DFT results

[HSE06+SOC] In3AgP2Se2 in P-4m2, n-type conduction: Seebeck coefficient (1e+18 cm⁻³ doping, 300 K) = -196 uV/K, Seebeck coefficient (1e+19 cm⁻³ doping, 300 K) = -64 uV/K
[r2SCAN+rVV10] Pm-3m SrTiO3 (110)/P63/mmc AgAlO2 (10-10): ideal work of separation = 0.852 J/m^2, minimum distance across the interface d_min = 1.97 angstrom, interface dipole = -1.30 eV
[r²SCAN] CoPt4 intermetallic in I4/m: modulus of rigidity = 90.6 GPa, Young's modulus E = 242 GPa, ν = 0.33, ρ_calc = 19 g/cm^3, bulk modulus B = 242 GPa, Ranganathan–Ostoja-Starzewski anisotropy index = 0.38
[r2SCAN+SOC] TeS2O8 in C2/m, n-type conduction: maximum S²σ/τ at room temperature = 5.0 ×10¹⁰ W/(m K² s), maximum S²σ/τ at 600 K = 14 ×10¹⁰ W/(m K² s), maximum S²σ/τ at 900 K = 24 ×10¹⁰ W/(m K² s)
[TASK] KMn3O6 in C2/m: maximum atom-resolved spin moment = 3.408 Bohr magnetons
[GGA-PBEsol] lithium hafnium nitride LiHf2N3 in P-3m1: Debye temperature (elastic) = 447.1 K
[r²SCAN] lead vanadium oxide PbV2O6 in Pnma: formation energy from the elements = -2.29 eV per atom; vs observed: formation enthalpy -1842 kJ/mol (room-temperature solution calorimetry)
[r²SCAN] silver vanadium oxide AgV2O6 in P-1: modulus of rigidity = 46 GPa, Young's modulus E = 119 GPa
[r²SCAN] ScNiGa2 intermetallic in Cmcm, (010) facet, 18.9 Å thick layer: γ_surf = 1.46 J/m^2
[r²SCAN] BaIrIn intermetallic in P21/c: formation energy from the elements = -0.41 eV per atom
[r²SCAN] Ba3Al2Sn2 in Immm, neutral Ba vacancy, site 4j at 0.5 0 0.18, Ba-rich: defect formation energy (no ionic relaxation) = 2.53 eV
[r2SCAN+rVV10] barium antimonide BaSb in P-62m, at T = 300 K: lattice contribution to the thermal conductivity parallel to a = 2.2 W m⁻¹ K⁻¹, b-axis lattice thermal conductivity = 2.2 W m⁻¹ K⁻¹, lattice thermal conductivity κl in the c direction = 2.1 W m⁻¹ K⁻¹
[r2SCAN+U] yttrium iron oxide Y2FeO5 in Pnma, at T = 600 K: lattice contribution to the thermal conductivity along a within one grain of size 100 nm = 1.8 W m⁻¹ K⁻¹, phonon thermal conductivity in the b direction inside one 100 nm grain = 3.5 W m⁻¹ K⁻¹, c-axis κph within one 100 nm crystallite = 1.7 W m⁻¹ K⁻¹
[r2SCAN shifted to the HSE06 gap] WTl3O3F3 in R3: n∞ = 2.02, high-frequency relative permittivity = 4.10, index of refraction at 589 nm = 2.09, double refraction at long wavelengths = 0.097, birefringence Δn at 589 nm = 0.109, Abbe number = 22
[r²SCAN] magnesium molybdenum nitride Mg3MoN4 in Pmn21, neutral Mg vacancy, Wyckoff position 2a at (0, 0.16, 0), Mg-rich limit: defect formation energy (no ionic relaxation) = 7.50 eV, total magnetic moment change ΔM = 2 Bohr magnetons
[r²SCAN] strontium copper germanide SrCuGe2 in R-3m: product of resistivity and electron mean free path in the ab plane = 17.24 10⁻¹⁶ Ω m², ρλ figure of merit for c-axis transport = 24.72 10⁻¹⁶ Ω m²
[r²SCAN] CaSn3 intermetallic in Pm-3m: ε2^inter(3 eV) = 6.4, ε2^inter(5 eV) = 5.2
[r²SCAN] Ba2NiRhIn6 intermetallic in R-3m: absolute value of eQV_zz/h at the nickel nucleus = 2.23 MHz, highest nuclear quadrupole resonance frequency of nickel = 1.11 MHz, zz component of the In electric-field-gradient tensor in its principal axis system = -20.2 ×10²¹ V/m², asymmetry parameter of the electric field gradient at In = 0.02, absolute value of eQV_zz/h at the indium nucleus = 378 MHz, highest nuclear quadrupole resonance frequency of indium = 63.0 MHz
[r2SCAN+rVV10] Pnma Sb2S3(100) on P4/nmm LaCuOS(102): ideal work of separation = 0.595 J/m^2, minimum distance across the interface d_min = 2.53 angstrom, interface dipole = 0.157 eV
[r2SCAN with HSE06 band edges] Sr3GeO5 in P4/ncc, native Sr interstitial, in the growth environment that most promotes this defect (remark: further charges may be stable): formation energy at the VBM for charge state +1 = 2.79 eV, formation energy at the VBM for charge state 0 = 5.78 eV
[Boltzmann equation in r2SCAN, with Hg's mass set to 20] cesium mercury zinc phosphide Cs28HgZn7P14 in R-3, temperature: 300, mass of: Hg, mass: 20.0: average lattice thermal conductivity at room temperature (BTE, r2SCAN) with the atomic mass of one element changed = 0.39 W m⁻¹ K⁻¹, largest principal value of the r2SCAN BTE lattice thermal conductivity tensor at room temperature with the mass of one element artificially altered = 0.39 W m⁻¹ K⁻¹, lattice thermal conductivity along the least conductive direction at room temperature (BTE, r2SCAN, one element's atomic mass modified) = 0.38 W m⁻¹ K⁻¹, lattice thermal conductivity anisotropy κ_max/κ_min at room temperature with one element's mass changed (BTE, r2SCAN) = 1.01, isotopically pure average lattice thermal conductivity at room temperature (r2SCAN, BTE, one element's mass changed) = 0.39 W m⁻¹ K⁻¹, mean relative phonon linewidth at room temperature (BTE, r2SCAN, one element's mass changed) = 6.26 %
[HSE] europium rhenium oxide EuReO4 in Cmcm: computed electronic band gap = 0.00 eV
[r2SCAN+rVV10] Co (0001) on a rutile-type SiO2 (100) substrate (remark: this method failed a lab check: a work of adhesion's change between two substrates): ideal work of separation = 0.57 J/m^2, metal–substrate work of adhesion Wa (not exceeding 2σ_metal) = 0.57 J/m^2, angle of contact = 141 degrees; vs observed: Co on SiO2: work of adhesion 0.901 J/m² (1803 K, liquid metal, in Ar, sessile drop)
[r²SCAN] tantalum gallium nitride Ta3GaN in Cmcm: cell volume per atom = 14.3 Å3/atom
[HSE12s] Hf6GeAs2 in P-62m, (10-10) facet, 12.4 Å thick layer (remark: doubtful: it includes the strain energy of another functional's geometry): γ_surf = 1.73 J/m^2
[r²SCAN] yttrium aluminum silicide Y2AlSi2 in Immm, (121) facet, Y-terminated, with Si beneath: Δz of surface Y (positive away from the slab center) = -0.10 angstrom
[r2SCAN+rVV10] Sr2CaMg3 in P4/mmm: density of states N(E) averaged over approximately EF ± 0.2 eV = 0.844 states/eV per atom
[GGA-PBEsol] hcp Lu: cell volume per atom = 27.5 Å3/atom; vs observed: volume 29.69 Å³/atom (diffraction)
[r2SCAN+rVV10 and r2SCAN] NbSeCl3 in P2/c: mean longitudinal optical phonon energy = 26 meV
[HSE] nickel vanadium oxide NiVO3 in P-1: high-frequency relative permittivity = 5.72, refr. index = 2.39, birefringence = 0.249, reflectance R (hν < Eg) = 0.168, high-frequency polarizability α∞ = 7.17 Å³ per formula unit
[r²SCAN] Mg3RhIn intermetallic in Cmcm: zz component of the Rh electric-field-gradient tensor in its principal axis system = 1.64 ×10²¹ V/m², asymmetry parameter of the electric field gradient at Rh = 0.25, zz component of the In electric-field-gradient tensor in its principal axis system = -23.1 ×10²¹ V/m², asymmetry parameter of the electric field gradient at In = 0.25, absolute value of eQV_zz/h at the indium nucleus = 431 MHz, highest nuclear quadrupole resonance frequency of indium = 71.5 MHz
[a dielectric-dependent hybrid+SOC] interface of β-(AlxGa1−x)2O3 (x = 0.375) with β-Al0.5In0.25Ga1.25O3, pseudomorphic on β-Al0.75Ga1.25O3(001) (remark: this method failed a lab check: barrier for holes): valence-band edge of β-Al0.75Ga1.25O3 above that of β-Al0.5In0.25Ga1.25O3 = -0.161 eV